First-principles data

| Crystal | Space group | Case | Theory | Remark | Result | measured |
|---|---|---|---|---|---|---|
| Sc3I7Br | P3m1, trigonal | - | HSE06 | - | calculated spin-resolved band gap (one channel) 2.98 eV | - |
| cubic Na3PSe4 | I-43m | - | PBEsol | - | frequency of the lowest Γ-point optical mode (negative values denote imaginary frequencies) 59.14 1/cm | - |
| K2UI4Br2 | C2/m | - | r²SCAN+U | - | average volume per atom 43 Å³ per atom | - |
| NiLaAs | I41md, tetragonal | - | r2SCAN | - | unscreened Drude plasma energy 1.87 eV; lowest principal unscreened plasma frequency 1.46 eV; lowest volume plasmon energy Ep 14.02 eV; solar absorptance αs (opaque) 54 %; visible light transmittance of a 10 nm film 33 %; spectral width of the hyperbolic regime 0.00 eV | - |
| GaN (11−20)–Nb (110) interface | - | - | r²SCAN+rVV10 | this method failed its lab check | separation work 2.96 J/m^2; work of adhesion (limited to the metal's work of cohesion) 2.96 J/m^2; wetting angle 79 deg | - |
| Fm-3m Rh2P(110) on P63mc AlN(11-20) | - | - | r²SCAN+rVV10 with HSE06 band edges | this method failed a lab check: a barrier's change between two metals on one substrate | electron Schottky barrier 3.18 eV; hole Schottky barrier 2.46 eV | - |
| V2La5O12 | C2, monoclinic | - | r²SCAN+U | - | per-axis rms displacement of La atoms from equilibrium at 0 K 0.032 Å; per-axis rms displacement of V atoms from equilibrium at 0 K 0.039 Å; per-axis rms displacement of O atoms from equilibrium at 0 K 0.059 Å | - |
| Sn2HgBaBr8 | P-1, triclinic | - | r²SCAN+rVV10 | - | average volume of barium atoms by Bader partitioning 29.1 Å^3; average volume of mercury atoms by Bader partitioning 23.2 Å^3; average volume of tin atoms by Bader partitioning 25.7 Å^3; average volume of bromine atoms by Bader partitioning 39.6 Å^3 | - |
| Mo2WV2 | C2/m, monoclinic | - | r2SCAN | - | unscreened Drude plasma energy 5.79 eV; lowest principal unscreened plasma frequency 5.47 eV; lowest volume plasmon energy Ep 11.03 eV; plasmonic quality factor −ε1/ε2 at 633 nm 0.05; solar absorptance αs (opaque) 34 %; visible light transmittance of a 10 nm film 16 % | - |
| MgLa2 | I4/mmm | - | mBEEF | - | average DOS within approximately ±0.2 eV of the Fermi level 1.092 states/eV per atom; mean magnitude of the group velocity on the Fermi surface 3.501 10⁵ m/s | - |
| ordered Sr0.75Ca0.25O | Cmmm, orthorhombic | - | r2SCAN | - | modulus of rigidity 63.3 GPa; elastic modulus 156 GPa; Poisson's ratio ν 0.23; D_calc 4.66 g/cm^3; inverse volume compressibility 98.1 GPa; universal elastic anisotropy (AU) 0.03 | - |
| RuMoSi | Pnma, orthorhombic | - | r2SCAN | - | optical reflectivity R at 450 nm 57 %; optical reflectivity R at 550 nm 61 %; optical reflectivity R at 633 nm 61 %; optical reflectivity R at 650 nm 60 % | - |
| KBa2AcS4 | P2/m | - | HSE06 | - | calculated E_gap 2.5 eV | - |
| magnesium orthogermanate (Mg2GeO4) | Imma, orthorhombic | ε_[001] = +2%, uniaxial | HSE06 | - | average volume per atom 10 Å³ per atom | unstrained Mg2GeO4 (Fd-3m): volume 10.01 Å³/atom (diffraction) |
| Al3InBAs5 | R3m, rhombohedral | under +2.25% shear between [11-20] and [1-100] | r2SCAN | - | calculated E_gap 0.0 eV | - |
| ZnLa2Ca(001) | Immm, orthorhombic | 18.4 Å thick layer | r²SCAN+SOC | - | average DOS within approximately ±0.2 eV of the Fermi level 1.244 states/eV per atom | - |